Computed values

Crystal; Symmetry; System; Theory; Remark; Result; experiment
I-copper(I) tetrathiomolybdate; -; -; r2SCAN+rVV10; -; ΔHf -0.5 eV/atom; -
SnSi3; P-4m2, tetragonal; -; DFT-PBEsol; -; cell volume per atom 23 Å³ per atom; -
Ti2Ca2P2H; I4/mmm, tetragonal; -; DFT-PBEsol; -; "ω_log 26.6 meV; λ⟨ω²⟩ 309 meV²"; -
TiCuS2; P-3m1, trigonal; -; DFT-r2SCAN; -; total magnetic moment per atom 0.2 μ_B/atom; -
beryllium (Be); P63/mmc, hexagonal; P = 6 GPa; DFT-PBEsol; -; ΔV/V0 -4.398 %; -
TaLuON2; Pnma, orthorhombic; -; DFT-r2SCAN; -; "D_calc 11.18 g/cc; decomposition energy ΔEd (compound minus competing phases) 73 meV atom⁻¹; cohesive energy per atom 7.11 eV/atom"; -
InCl3; Cmc21; -; DFT-PBE; -; cell volume per atom 32 Å³ per atom; -
GaYN2; P-4m2, tetragonal; P = 5 GPa; DFT-r2SCAN; -; "cell parameter a 3.437 Å; unit cell dimension c 4.798 Å; D_calc 5.469 g/cc; average nearest-neighbor distance 2.049 Å; distance from gallium to the closest atom in its first coordination shell 1.997 Å; d_max from Ga to its first coordination shell 1.997 Å"; -
Ba2SrWO6; P21/c; -; DFT-r2SCAN; -; "D_calc 6.73 g/cc; decomposition energy ΔEd (compound minus competing phases) -37 meV atom⁻¹; cohesive energy per atom 6.08 eV/atom"; -
ZnMoN2; R3m; start: HSE06; G0W0@HSE06; -; "lowest direct HSE06+G0W0 bandgap 1.23 eV; excess of the smallest direct quasiparticle bandgap over the fundamental one in one-shot GW from HSE06 1.01 eV"; -
Al3GaN4; I-42m, tetragonal; -; PBEsol on HSE06 bands + SOC; -; "directionally averaged electron mobility at 300 K 444.5 cm2/V·s; electron mobility perpendicular to the c axis at 300 K 434.6 cm2/V·s; c-axis electron mobility at 300 K 464.1 cm2/V·s; electron mobility at 300 K averaged over directions in the strained plane 449.4 cm2/V·s; out-of-plane electron mobility at 300 K under in-plane strain 434.6 cm2/V·s; orientation-averaged mobility of holes at 300 K 30.76 cm2/V·s"; Al0.75Ga0.25N (alloy, P63mc): electron mobility 21.1 cm²/(V s) (film, 9.5e+18 carriers per cm³, n-type, Si-doped), electron mobility 26 cm²/(V s) (film, doped, 5.6e+18 carriers per cm³, 295 K, Hall mobility, Hall effect), electron mobility 24 cm²/(V s) (film, 7.3e+18 carriers per cm³, n-type, Si-doped)
SiI2F2; P21/m, monoclinic; -; r2SCAN+D4; -; ΔHf -1.8 eV/atom; -
YGaSb2; P3m1, trigonal; -; DFT-PBE; -; "cell parameter a 4.573 Å; unit cell dimension c 7.994 Å; D_calc 4.613 g/cc; average nearest-neighbor distance 2.786 Å"; -
CuRuTa2; I4/mmm, tetragonal; -; DFT-r2SCAN; without LO-TO splitting; maximum zone-center phonon frequency (no LO-TO splitting) 223 cm⁻¹; -
CdSnSBr2; Cmcm; -; r2SCAN+rVV10 with independent particles and HSE06's gap, at 589 nm; -; "optical birefringence at λ = 589 nm (provided ħω is below the direct bandgap) 0.086; refractive index n at 589 nm (below the direct band gap) 2.54"; -
Cr3O5; C2/c, monoclinic; -; r2SCAN+U; -; "D_calc 4.96 g/cc; decomposition energy ΔEd (compound minus competing phases) 11 meV atom⁻¹; Fermi-level density of states 0.14 per eV per atom"; -
GaBAsSb; R3m, rhombohedral; biaxial ε∥ = +0.8%, (0001) plane; DFT-PBEsol; without LO-TO splitting; maximum zone-center phonon frequency (no LO-TO splitting) 606 cm⁻¹; -
tetragonal moly disilicide; -; -; the RPA on formation and cohesion (on PBEsol's orbitals); -; "formation energy in the random phase approximation -0.46 eV/atom; E_coh (RPA) 5.49 eV/atom"; formation enthalpy -131.5 kJ/mol (tetragonal)
L12 Ni3Ge; Pm-3m; at 4 GPa; DFT-PBEsol; without LO-TO splitting; maximum zone-center phonon frequency (no LO-TO splitting) 310 cm⁻¹; -
CaZn2; P6/mmm; -; DFT-PBEsol; -; "D_calc 4.55 g/cc; Fermi-level density of states 0.66 per eV per atom"; -
FeCsO2; I-42d, tetragonal; -; PBE0; -; total magnetic moment per atom 0.0 μ_B/atom; -
RuCoP; Pnma, orthorhombic; -; DFT-r2SCAN; -; "D_calc 9.11 g/cc; cohesive energy per atom 5.29 eV/atom; Fermi-level density of states 0.512 per eV per atom"; -
RuAl2; P6422; -; DFT-PBE; -; computed smallest direct gap 0.75 eV; -
MgKP; P4/nmm, tetragonal; -; r2SCAN+rVV10; -; cell volume per atom 24 Å³ per atom; -